| Compound | Symmetry | System | Functional | Remark | Volume [Å³/atom] | measured |
|---|---|---|---|---|---|---|
| C16H10ZnN4O2 | P-1 | - | HSE06+D3(BJ) | - | 9.9 | - |
| AuMgBa | P-62m | +3% strain applied along the [11-20] axis | r2SCAN meta-GGA | - | 29.6 | - |
| Ba2CaTe3 | Fddd | - | r²SCAN+rVV10 | - | 39.3 | - |
| Sr4SbTe2Br | I4/mmm | - | r²SCAN+rVV10 | - | 36.4 | - |
| Cs2UO2Cl4 | C2/m | +2.25% biaxial strain in the (001) plane | LDA+U | - | 27.0 | unstrained Cs2UO2Cl4 (C2/m): volume 28.58 Å³/atom (100 K, diffraction) |
| Hf3Zr3Pt4 | Pm | - | r2SCAN meta-GGA | - | 20.0 | - |
| TlF | P4/nmm | - | rVV10 | - | 21.5 | volume 21.91 Å³/atom (diffraction) |
| Ga2Ni4YLa | P-6m2 | - | r2SCAN meta-GGA | - | 17.3 | - |
| Co2Ru2YLaB4 | C222 | +1.5% strain applied along the [100] axis | HSE06 hybrid DFT | - | 14.0 | - |
| ScCuTlSe3 | P21/m | - | r²SCAN+rVV10 | - | 24.2 | - |
| HgCd5Se4Te2 | P3m1 | - | PET-OMat-S (machine-learned potential) | - | 32.2 | - |
| HgCdTe2 | P4/mmm | - | MACE-MPA-0 (machine-learned potential) | - | 29.4 | - |
| Ir2FeV | Pmmm | - | AM05 | - | 12.9 | - |
| TiCo2Al2 | R3m | - | EAM (force field) | doubtful: it relaxed to a cell whose proportions differ from the given one's by over 8% | 14.6 | - |
| In2Ge | Fm-3m | - | SCAN | - | 26.1 | - |
| Zr3S | P6322 | - | MS1 | - | 21.7 | - |